## CoIn2 [Fddd, No. 70]
PBEsol results
cell volume per atom: 17.7 A^3/atom
experiment: volume 18.46 Å³/atom (diffraction)

## CaB4O7 [Pmn21]
HSE06 results
cell volume per atom: 8.1 A^3/atom

## calcium pyroantimonate (Ca2Sb2O7) [Fd-3m, No. 227]
r2SCAN+rVV10 results
cell volume per atom: 12.5 A^3/atom
experiment: volume 12.27 Å³/atom (diffraction)

## ZrMoSe4 [Pmmn, No. 59]
GFN1-xTB (tight binding) results
remark: doubtful: it relaxed to a cell whose proportions differ from the given one's by over 8%
cell volume per atom: 21.9 A^3/atom

## LuSe2 [Pmmn, No. 59], +1.5% uniaxial strain along [100]
PET-OMat-S (machine-learned potential) results
cell volume per atom: 22.3 A^3/atom

## trifluoroiodomethane (CIF3) [Cmc21, No. 36]
PBEsol+D3 results
cell volume per atom: 18.6 A^3/atom

## BaAgCuAs2 [P4/nmm, No. 129]
r2SCAN+rVV10+SOC results
cell volume per atom: 21.1 A^3/atom

## TaPd2Ni [P4/mmm, No. 123], -1.2% biaxial strain in the (001) plane
vdW-DF2 results
cell volume per atom: 15.7 A^3/atom

## C16H18Br2Sn [P21, No. 4]
r2SCAN+rVV10 results
cell volume per atom: 11.0 A^3/atom

## BaCuBSe3 [C2/m, No. 12]
r2SCAN+rVV10 results
cell volume per atom: 24.2 A^3/atom

## Rb2InP [Amm2, No. 38]
r2SCAN+rVV10 results
cell volume per atom: 37.0 A^3/atom

## carbon dioxide (CO2) [Pnma, No. 62], at 1 GPa
r2SCAN+D3(BJ) results
cell volume per atom: 12.7 A^3/atom
experiment: CO2 (Pa-3) at ambient pressure: volume 14.82 Å³/atom (150 K, diffraction)

## zinc pyroarsenate (Zn2As2O7) [P21/c, No. 14]
r²SCAN results
cell volume per atom: 12.1 A^3/atom
experiment: Zn2As2O7 (C2/c): volume 12.13 Å³/atom (240 K, diffraction)

## MgAg6Zn2 [C2/c, No. 15]
r²SCAN results
cell volume per atom: 16.8 A^3/atom

## BiMg2O4 [Fd-3m, No. 227]
r²SCAN results
cell volume per atom: 12.3 A^3/atom

## Sc4BiSb3Se4 [I4mm, No. 107]
PET-OMat-S (machine-learned potential) results
cell volume per atom: 24.7 A^3/atom